Simulation summary

formula & symmetry & case & experiment & theory & V/N [A^3/atom] \\
\hline
SmAgF4 & No. 141 & - & - & DFT (r2SCAN) & 14.8 \\
MgZnO2 & No. 164 & at 20 GPa & - & vdW-DF-cx & 8.8 \\
Y2Mn2CoNiGe4 & No. 21 & - & - & MACE-MPA-0 (machine-learned potential) & 16.8 \\
Li2SiO3 (lithium metasilicate) & No. 36 & - & volume = 9.83 Å³/atom (298 K, diffraction) & AM05 & 10.0 \\
NaYHgCl6 & No. 163 & - & - & r²SCAN+rVV10 & 26.5 \\
Ca2Rh2Ge & Fdd2 & - & - & DFT (r2SCAN) & 20.9 \\
anatase TiO2 & I41/amd & - & volume = 11.17 Å³/atom (diffraction) & DFT (LDA) & 11.0 \\
RuCuAl2 & No. 186 & - & - & hybrid DFT (HSE06) & 14.4 \\
Zr5Si0.75Pt2.25 & No. 193 & substitutionally disordered alloy & - & DFT (r2SCAN) & 19.7 \\
VNb3C2N2 & No. 123 & - & - & DFT (r2SCAN) & 10.5 \\
RbCoFe2Cl8 & No. 2 & - & - & r²SCAN+U+rVV10 & 26.2 \\
MgCoSnO4 & No. 74 & - & - & r²SCAN+U & 11.7 \\